CsH2PO4 (P21/m) | PBE+D3 | isotropic shear modulus: 10.2 GPa | isotropic Young's modulus: 26.7 GPa | isotropic Poisson's ratio: 0.310 | elastic constant C11: 85.7 GPa | elastic constant C12: 11.1 GPa | elastic constant C13: 10.3 GPa
beryllium (P6_3/mmc) | revPBE | isotropic shear modulus: 153 GPa | isotropic Young's modulus: 322 GPa | isotropic Poisson's ratio: 0.0498 | elastic constant C11: 305 GPa | elastic constant C12: 27.0 GPa | elastic constant C13: 10.8 GPa [experimental value: shear modulus = 151 GPa (single crystal, Hill average of measured single-crystal constants), Young's modulus = 303 GPa (hcp), Poisson's ratio = 0.08 (I-70-A optical grade), C11 = 292.3 GPa (hcp, single crystal), C12 = 26.7 GPa (hcp, single crystal, 298 K), C13 = 14 GPa (hcp, single crystal)]
calcium difluoride (Fm-3m) | PBEsol | isotropic shear modulus: 41.9 GPa | isotropic Young's modulus: 108 GPa | isotropic Poisson's ratio: 0.292 | elastic constant C11: 166 GPa | elastic constant C12: 46.7 GPa | elastic constant C13: 46.7 GPa [experimental value: shear modulus = 42.7 GPa, Young's modulus = 103 GPa, Poisson's ratio = 0.28 (polycrystal, hot forged), C11 = 164.4 GPa (cubic, single crystal, 298 K), C12 = 46 GPa (293 K)]
lead(II) chromate (P2_1/c) | HSE06 | isotropic shear modulus: 15.9 GPa | isotropic Young's modulus: 40.8 GPa | isotropic Poisson's ratio: 0.286 | elastic constant C11: 81.4 GPa | elastic constant C12: 9.3 GPa | elastic constant C13: 21.1 GPa
tetragonal barium tungsten oxide | PBE0 | isotropic shear modulus: 25.9 GPa | isotropic Young's modulus: 67.9 GPa | isotropic Poisson's ratio: 0.310 | elastic constant C11: 95.5 GPa | elastic constant C12: 51.4 GPa | elastic constant C13: 41.0 GPa
rock-salt strontium monotelluride | B3LYP | isotropic shear modulus: 20.8 GPa | isotropic Young's modulus: 51.1 GPa | isotropic Poisson's ratio: 0.230 | elastic constant C11: 70.2 GPa | elastic constant C12: 12.3 GPa | elastic constant C13: 12.3 GPa
AgAuTe4 (P2/c) | MS2 | isotropic shear modulus: 22.4 GPa | isotropic Young's modulus: 54.3 GPa | isotropic Poisson's ratio: 0.214 | elastic constant C11: 61.4 GPa | elastic constant C12: 22.9 GPa | elastic constant C13: 18.3 GPa
TiBe12 (I4/mmm) | LAK | isotropic shear modulus: 146 GPa | isotropic Young's modulus: 319 GPa | isotropic Poisson's ratio: 0.0911 | elastic constant C11: 376 GPa | elastic constant C12: -6.3 GPa | elastic constant C13: 30.7 GPa [experimental value: shear modulus = 127 GPa (ceramic, ultrasonic velocity), Young's modulus = 294.9 GPa (polycrystal, nanoindentation), Poisson's ratio = 0.099 (D2b)]
gillespite (BaFeSi4O10) | RPBE | isotropic shear modulus: 25.6 GPa | isotropic Young's modulus: 69.0 GPa | isotropic Poisson's ratio: 0.345 | elastic constant C11: 154 GPa | elastic constant C12: 66.4 GPa | elastic constant C13: 44.5 GPa
EuIrGe3 (I4mm) | r2SCANh | isotropic shear modulus: 51.9 GPa | isotropic Young's modulus: 133 GPa | isotropic Poisson's ratio: 0.285 | elastic constant C11: 184 GPa | elastic constant C12: 46.4 GPa | elastic constant C13: 71.8 GPa
Zr3Al (Pm-3m) | BLYP | isotropic shear modulus: 48.0 GPa | isotropic Young's modulus: 123 GPa | isotropic Poisson's ratio: 0.278 | elastic constant C11: 136 GPa | elastic constant C12: 70.2 GPa | elastic constant C13: 70.2 GPa [experimental value: Young's modulus = 135 GPa (L1_2)]
sursassite (Mn2Al3Si3O11(OH)3) | SCAN | isotropic shear modulus: 84.0 GPa | isotropic Young's modulus: 212 GPa | isotropic Poisson's ratio: 0.259 | elastic constant C11: 233 GPa | elastic constant C12: 95.7 GPa | elastic constant C13: 88.0 GPa
rock-salt PbSe (Fm-3m) | HSEsol | isotropic shear modulus: 32.3 GPa | isotropic Young's modulus: 81.3 GPa | isotropic Poisson's ratio: 0.259 | elastic constant C11: 143 GPa | elastic constant C12: 12.7 GPa | elastic constant C13: 12.7 GPa [experimental value: shear modulus = 25.4 GPa, Young's modulus = 64.8 GPa, Poisson's ratio = 0.29 (300 K, from measured sound speeds, ultrasonic pulse-echo), C11 = 123.7 GPa (300 K), C12 = 19 GPa (300 K)]
wolfram | revPBE+D3 | isotropic shear modulus: 168 GPa | isotropic Young's modulus: 431 GPa | isotropic Poisson's ratio: 0.281 | elastic constant C11: 561 GPa | elastic constant C12: 211 GPa | elastic constant C13: 211 GPa [experimental value: shear modulus = 148 GPa (polycrystal, 293 K), Young's modulus = 410 GPa (bcc), Poisson's ratio = 0.28 (wire), C11 = 523.3 GPa (single crystal, 298 K), C12 = 204 GPa (bcc, 298 K)]